Simulation summary

indium phosphide, +0.75% strain applied along the [001] axis; PBEsol (remark: without LO-TO splitting); highest phonon wavenumber at q = 0 (without LO–TO splitting): 295 cm-1 [experiment: unstrained InP (zinc blende (B3), F-43m): highest zone-centre phonon 306.9 cm⁻¹ (confocal micro-Raman)]
CsCuSe (Cmcm); r2SCAN+rVV10; density ρ: 4.30 g/cm^3; energy above the convex hull of competing phases: -18 meV atom⁻¹; atomization energy per atom: 3.37 eV atom⁻¹
merenskyite (palladium ditelluride), biaxially strained by -1.2% in the (0001) plane; PET-MAD-S 1.6 (machine-learned potential); lowest q = 0 optical phonon frequency ν_opt (minus sign if imaginary): 82.76 cm-1
Cr3F7 (P21/m); r2SCAN+U; calculated band gap E_g: 1.98 eV
zirconium tin carbide MAX phase; PBEsol, at 300 K with vibrations; finite-temperature volume V at 300 K (DFT-PBEsol, vibrations included): 17.74 Å3/atom
rhombohedral O2TiV (R-3m, no. 166); r2SCAN; density ρ: 5.49 g/cm^3; energy above the convex hull of competing phases: 222 meV atom⁻¹; atomization energy per atom: 6.11 eV atom⁻¹; density of states at the Fermi energy: 0.28 per eV per atom
orthorhombic phosphorus oxynitride (Ima2, no. 46); HSE06; calculated minimum direct energy gap: 6.88 eV
hexagonal CuNb (P6_3/mmc, no. 194); PW91; average electron speed at the Fermi level: 2.626 10⁵ m/s
NaInO2 (R-3m); LDA; calculated band gap E_g: 2.11 eV [experiment: band gap 3.9 eV (rhombohedral delafossite, powder, diffuse reflectance spectroscopy)]
orthorhombic Br2Ca3Ge (Immm, no. 71); r2SCAN+rVV10 (remark: without LO-TO splitting); highest phonon wavenumber at q = 0 (without LO–TO splitting): 205 cm-1
tetragonal Se2Sr (I4/mcm, no. 140), V_Sr^0 center, 24-atom cell, Se-rich growth conditions; PBEsol; E_f: 0.96 eV
Na2ZnSe2 (Ibam); r2SCAN+rVV10; density ρ: 3.87 g/cm^3; energy above the convex hull of competing phases: 8 meV atom⁻¹; atomization energy per atom: 2.97 eV atom⁻¹
Tl4Au5Te4 (P-1); PBEsol; density ρ: 10.62 g/cm^3; density of states at the Fermi energy: 0.17 per eV per atom
orthorhombic O3PbRb2 (Cmc2_1, no. 36); r2SCAN+rVV10; atomic volume: 20.0 Å3/atom [experiment: volume 20.34 Å³/atom (diffraction)]
hexagonal close-packed lutetium, biaxially strained by +3% in the (0001) plane; r2SCAN; atomic volume: 30.4 Å3/atom [experiment: unstrained Lu (P63/mmc): volume 29.69 Å³/atom (diffraction)]
monoclinic Bi3SbTe6 (Cm, no. 8), freestanding sheet, 1-layer; SevenNet-0+D3(BJ) (machine-learned potential); cleaving energy: 0.43 J m-2
tetragonal Ca4N6Zn (I4/mmm, no. 139), non-spin-polarized; r2SCAN; heat of formation: -0.67 eV atom⁻¹
hexagonal AlOs3Sc2 (P6_3/mmc, no. 194); PBEsol, at 300 K with vibrations; finite-temperature volume V at 300 K (DFT-PBEsol, vibrations included): 16.36 Å3/atom
Heusler Co2TiSn (Fm-3m), transition: Curie; PBE force theorem, mean field; mean-field Curie temperature from the magnetic force theorem: 534 K
tetragonal CNi2 (I4/mcm, no. 140); r2SCAN+rVV10 (remark: doubtful); DOS within ~0.2 eV of E_F: 0.338 states/eV per atom
Li2ThCl6 (P312); r2SCAN+rVV10; density ρ: 3.51 g/cm^3; energy above the convex hull of competing phases: 53 meV atom⁻¹; atomization energy per atom: 4.27 eV atom⁻¹
cubic Laves phase LaAl2 (Fd-3m); MACE-MPA-0 (machine-learned potential); atomic volume: 22.4 Å3/atom
rhombohedral HfMg2S6Zr (R3, no. 146); r2SCAN; calculated band gap E_g: 2.02 eV
tetragonal C4Ta2TiV (P4/mmm, no. 123); MACE-MPA-0 (machine-learned potential); C44: 180.7 GPa; ν_VRH: 0.232; speed of sound (longitudinal, polycrystalline): 7.793 km s⁻¹; polycrystalline shear wave velocity: 4.602 km s⁻¹; Θ_D (elastic): 695.2 K
hexagonal InY2 (P6_3/mmc, no. 194), (11-20) surface, t_film = 10.6 Å; PBE; DOS within ~0.2 eV of E_F: 1.140 states/eV per atom
tetragonal PaPtSi (I4_1md, no. 109); r2SCAN; density ρ: 12.70 g/cm^3; atomization energy per atom: 6.61 eV atom⁻¹; density of states at the Fermi energy: 1.022 per eV per atom
magnesium aluminate spinel; PBE (remark: doubtful: it includes the strain energy of another functional's geometry); heat of formation: -2.93 eV atom⁻¹ [experiment: formation enthalpy -553 kcal/mol (spinel, 298 K)]
Li13Mg8Cu15Sb4 (P-3m1); r2SCAN; total magnetic moment per atom: 0.00 μ_B/atom
tetragonal CsI5Tl4 (P4/mmm, no. 123); rev-vdW-DF2 (remark: the crystal is unstable); reaction energy for release of solid iodine: 1.25 eV per I atom
YScO3 (Pnma); PBE; heat of formation: -3.53 eV atom⁻¹
monoclinic AuCl3Rb (C2/m, no. 12); r2SCAN+rVV10; density ρ: 4.49 g/cm^3; energy above the convex hull of competing phases: 25 meV atom⁻¹; atomization energy per atom: 2.95 eV atom⁻¹
monoclinic Au2BiKP2 (C2/c, no. 15); r2SCAN+rVV10; total magnetic moment per atom: 0.00 μ_B/atom